DFT results

CsRbCd2As2 in P4mm was studied in DFT-PBEsol, where its elastic constant C44 equals 9.47 GPa, its Poisson's ratio (Hill average) equals 0.237, its longitudinal speed of sound in a polycrystal equals 2.695 km/s, its transverse speed of sound in a polycrystal equals 1.583 km/s and its elastic Debye temperature equals 168.6 K. Within DFT-r2SCAN, MgHfGa in No. 194 is found to have a mean Bader basin volume (Mg) of 5.8 Å³, a mean Bader basin volume (Hf) of 20.2 Å³ and a mean Bader basin volume (Ga) of 29.5 Å³. ZrPdPt₂ in No. 123 was studied in DFT-r2SCAN, where its formation energy equals -1.03 eV/atom. Within TM, Cu₃FeS₄ in No. 121 is found to have a net magnetic moment of 0.38 μB/atom. Within r2SCAN with HSE06 band edges, Sb vacancy in RhSbAs in P21/c is found to have a zero phonon line (hole capture at charge -1) of 0.42 eV, a relaxation energy (hole capture at charge -1) of 0.02 eV, an emission peak if radiative (hole capture at charge -1) of 0.41 eV and an emission width at 300 K (hole capture at charge -1) of 0.07 eV. Sr₂Ca₂In₂N in No. 141 was studied in DFT-r2SCAN, where its plasma energy (a) equals 2.6 eV and its plasma energy (c) equals 1.6 eV. delafossite CuInO2 in R-3m was studied in optB88-vdW (remark: without LO-TO splitting), where its highest zone-center phonon frequency equals 637 cm-1. In experiments on it, the highest zone-centre phonon is 678 cm⁻¹ (3-layer polytype, powder, Raman). Within DFT-r2SCAN, a rhenium dopant on a germanium site (ReGe) in chalcopyrite cadmium germanium arsenide in No. 122 (1 in 8) is found to have a net spin moment of the cell of 0.909 μB and a largest spin moment on one atom of 0.600 μB. Fe2Zn2OTe3 in C222 was studied in DFT-r2SCAN (remark: doubtful: it relaxed to a cell whose proportions differ from the given one's by over 8%), where its volume equals 22.9 Å³/atom. Within DD-RSH-CAM, a nitrogen dopant on a selenium site (NSe) in Cd₂ZnSe₂S in No. 36 (remark: further charges may be stable) is found to have a transition level above valence band (0/-1) of 0.75 eV and a transition level below conduction band (0/-1) of 1.84 eV. Pd₂PtTe₂Se in No. 135 (temperature: 300) was studied in Boltzmann equation in PET-MAD, on a structure that the potential relaxed and DFT didn't, where its mean lattice thermal conductivity at 300 K by the Boltzmann equation in a learned potential equals 4.92 W/(m K), its lattice thermal conductivity in its best direction at 300 K by the Boltzmann equation in a learned potential equals 5.04 W/(m K), its lattice thermal conductivity in its worst direction at 300 K by the Boltzmann equation in a learned potential equals 4.68 W/(m K), its ratio of the best direction's lattice thermal conductivity to the worst's at 300 K by the Boltzmann equation in a learned potential equals 1.08, its mean lattice thermal conductivity with one isotope of each element at 300 K by the Boltzmann equation in a learned potential equals 5.01 W/(m K) and its mean width of the phonons, as a share of their frequency, at 300 K by the Boltzmann equation in a learned potential equals 0.56 %. AgAu₅Zn₈ in No. 82 was studied in DFT-r2SCAN, where its formation energy equals -0.12 eV/atom. CaHfTeO₆ in No. 163 was studied in DFT-r2SCAN, where its mean Bader basin volume (Ca) equals 12.6 Å³, its mean Bader basin volume (Hf) equals 10.2 Å³, its mean Bader basin volume (Te) equals 8.4 Å³ and its mean Bader basin volume (O) equals 15.2 Å³. Within DFT-HSE06, Zn₂Al₃CrO₈ in No. 166 is found to have a largest atomic moment of 2.46 μB, a magnetisation of 0.00 T and a lead of parallel spins over the best other order of -2 meV per magnetic atom. Within r2SCAN+rVV10, KTbS₂ (101̄4) covered by MgO (100) is found to have a work of separation of 0.358 J/m², a shortest distance across of 2.84 Å and an interface dipole of 0.298 eV. Within r2SCAN+rVV10, Ge₂₈Sb₃₆Se₃₆ glass (remark: a learned potential made the glass) is found to have a harmonic heat capacity (100 K) of 0.199 J/(g K), a harmonic heat capacity (150 K) of 0.232 J/(g K), a harmonic heat capacity (200 K) of 0.247 J/(g K), a harmonic heat capacity (250 K) of 0.254 J/(g K), a harmonic heat capacity (300 K) of 0.259 J/(g K) and a harmonic heat capacity (400 K) of 0.263 J/(g K). MgZn₃SeTe₃ in No. 160 was studied in DFT-PBEsol, where its mean electron effective mass equals 0.10 m_e. Within DFT-r2SCAN, α-potassium nitrate in No. 62 is found to have a cohesive energy of 3.89 eV per atom. Measurements on it find a cohesive energy of 1804.1 kJ/mol (298 K). Within r2SCAN + SOC, p-type carriers in ZnIn₂SeS₃ in No. 1 is found to have a Seebeck coefficient at 600 K (doping 1e+18 per cm³) of 636 μV/K, a Seebeck coefficient at 600 K (doping 1e+19 per cm³) of 439 μV/K, a Seebeck coefficient at 600 K (doping 1e+20 per cm³) of 256 μV/K and a Seebeck coefficient at 600 K (doping 1e+21 per cm³) of 125 μV/K. Ba₃Pd₂As₃ in No. 63 was studied in r2SCAN+rVV10, where its absorption of a small sphere in water (400 to 700 nm) equals 14 μm²/μm³ and its absorption of a small sphere in water (700 to 1350 nm) equals 5.2 μm²/μm³. Within DFT-r2SCAN, delta-tantalum oxynitride is found to have an energy above hull of 74 meV/atom, a cohesive energy of 7.30 eV/atom, a density of 8.93 g/cm³ and a formation energy with spin-orbit coupling of -2.100 eV/atom. Within DFT-r2SCAN, CaPdCuSi2 in I-4m2 is found to have an electrons per atom (filled shells, Pd 4d) of 9.3, a band centre from the Fermi level (filled shells, Pd 4d) of -3.96 eV, an electrons per atom (filled shells, Cu 3d) of 9.7, a band centre from the Fermi level (filled shells, Cu 3d) of -3.49 eV, an electrons per atom (filled shells, Si 3p) of 3.3 and a band centre from the Fermi level (filled shells, Si 3p) of -3.26 eV. Hf2Ir3In2 in R-3m was studied in DFT-r2SCAN, where its calculated band gap with spin-orbit coupling equals 0.00 eV. A vacancy–calcium defect pair (VAl–CaAl) in sapphire (alumina) was studied in DFT-HSE06 (remark: Ca_Al–v_Al(+3) can rearrange into a lower defect; the host may rearrange around Ca_Al–v_Al(+3); Ca_Al–v_Al can rearrange into a lower defect; another spin is within 0.1 eV), where its net spin moment (charge +3) equals 5 μB. Within r2SCAN+rVV10, Fr₂YInCl₆ in No. 225 is found to have an energy above hull of 38 meV/atom, a density of 4.06 g/cm³ and a formation energy with spin-orbit coupling of -2.231 eV/atom. CaGeSi in No. 166 was studied in DFT-r2SCAN, where its reflectance (450 nm) equals 49 %, its reflectance (550 nm) equals 43 %, its reflectance (633 nm) equals 45 % and its reflectance (650 nm) equals 45 %. antifluorite K₂IrCl₆ was studied in r2SCAN+rVV10, where its calculated band gap equals 0.00 eV. BiGaF₆ in No. 148 was studied in DFT-r2SCAN, where its electron mass (in the ab plane) equals 0.77 m_e and its electron mass (along c) equals 0.85 m_e. Within DFT-r2SCAN, CaZnF4 in Cmc21 is found to have a formation energy of -3.35 eV/atom. Within r2SCAN+rVV10, C13H13N3O2S in P-1 is found to have an electrons per atom (filled shells, C 2p) of 2.7, a band centre from the valence band top (filled shells, C 2p) of -5.08 eV, an electrons per atom (filled shells, H 1s) of 0.7, a band centre from the valence band top (filled shells, H 1s) of -5.49 eV, an electrons per atom (filled shells, O 2p) of 4.5 and a band centre from the valence band top (filled shells, O 2p) of -4.15 eV. Within DFT-HSE06, Ru₃Ir₂Ni₂ in No. 166 (+2% biaxial strain in the (10-10) plane, other dimensions held) is found to have a calculated band gap of 0.00 eV. Within DFT-HSE06, Re on W's site next to a vacancy of S in 2H-WS2 in P63/mmc (remark: shallow levels aren't counted) is found to have a highest stable charge of 1 e and a lowest stable charge of -1 e.